Crystal  Space group  System  Functional  Remark  Result  experiment
Zn2SnGeN4 (101) surface  #82  top layer a half layer of Zn, then N and Sn, from the bulk band edges  r²SCAN  -  surface ionization energy 5.58 eV  -
KBaAsO4 (210) surface  #62  top layer O, then O, from the bulk band edges  HSE06  -  surface ionization energy 7.39 eV  -
Sr2Bi2Te5 (0001) surface  #164  -  r²SCAN+rVV10  -  surface ionization energy 5.98 eV  -
Ba2Nb2O7 (010) surface  #2  -  r²SCAN  -  surface ionization energy 6.78 eV  -
CdSiN2  Pna21  (100) surface  r²SCAN  -  surface ionization energy 5.21 eV  -
SiN2  Pa-3  (100) surface  r²SCAN  -  surface ionization energy 6.10 eV  -
α-Ca(BH4)2 (011) surface  #70  top layer B, then 3 H, from the bulk band edges  HSE06  -  surface ionization energy 8.92 eV  -
Al2SiTe  I-42d  (110) surface, 18.9 Å film  LDA  -  surface ionization energy 5.08 eV  -
K2GeAs2  Ibam  (010) surface, ending in K over As, from the bulk band edges  r²SCAN+rVV10  -  surface ionization energy 3.00 eV  -
wurtzstannite Cu2ZnSnS4 (110) surface  -  top layer S, then Zn, from the bulk band edges  HSE06  -  surface ionization energy 5.51 eV  Cu2ZnSnS4 (I-4): surface ionisation energy = 5.28 eV (single crystal, XPS)
BaSnO3  R-3  (11-20) surface, 11.4 Å film  HSE06  -  surface ionization energy 6.52 eV  BaSnO3 (Pm-3m): surface ionisation energy = 7.01 eV
Cs2LiFeCl6  -  (110) film, about 14 Å thick, with Br for the outermost Cl  PBEsol  -  ionization energy 5.75 eV  -
BaMgF4 (110) surface  #63  top layer F, then Ba, from the bulk band edges  HSE06  -  surface ionization energy 8.44 eV  -
BaSrTeSe (10-11) surface  #160  top layer a half layer of Te, then Sr, from the bulk band edges  HSE06  -  surface ionization energy 5.62 eV  -
Ba8Sb4H2O (101) surface  #139  top layer a half layer of BaO, then Ba, from the bulk band edges  HSE06  -  surface ionization energy 2.57 eV  -
CaZn2P2 (10-11) surface  #164  -  r²SCAN+rVV10  -  surface ionization energy 4.03 eV  CaZn2P2 (P-3m1): surface ionisation energy = 5 eV (powder, photoelectron yield spectroscopy)
Ca2ZrTiGe2O10 (110) surface  #2  top layer O, then O, O, O and Ca2ZrTiGe2O2, from the bulk band edges  r²SCAN  -  surface ionization energy 7.39 eV  -
monoclinic Bi2Te3O8(TeO3)  -  (001) slab  r²SCAN+rVV10  -  surface ionization energy 5.68 eV  -
Bi2O2(SeO4)  #68  (111) slab, top layer O, then 2 Bi, from the bulk band edges  HSE06  -  surface ionization energy 6.95 eV  -
MoVPt2Se8  P2  sheet, 1 layer  r²SCAN+rVV10  doubtful  surface ionization energy 5.17 eV  -
C2H3ClCuN  Pnma  (001) surface, ending in 2 H over C, from the bulk band edges  r²SCAN+rVV10  -  surface ionization energy 4.45 eV  -
CaAuP (11-20) surface  #194  4.2 Å thick layer  mBEEF  -  surface ionization energy 4.25 eV  -
stillwellite-type PbBPO5 (10-10) surface  -  top layer O, then O and PbP, from the bulk band edges  HSE06  -  surface ionization energy 9.07 eV  -
AgZnPO4 (100) surface  #82  10.2 Å thick layer  LDA  -  surface ionization energy 7.21 eV  -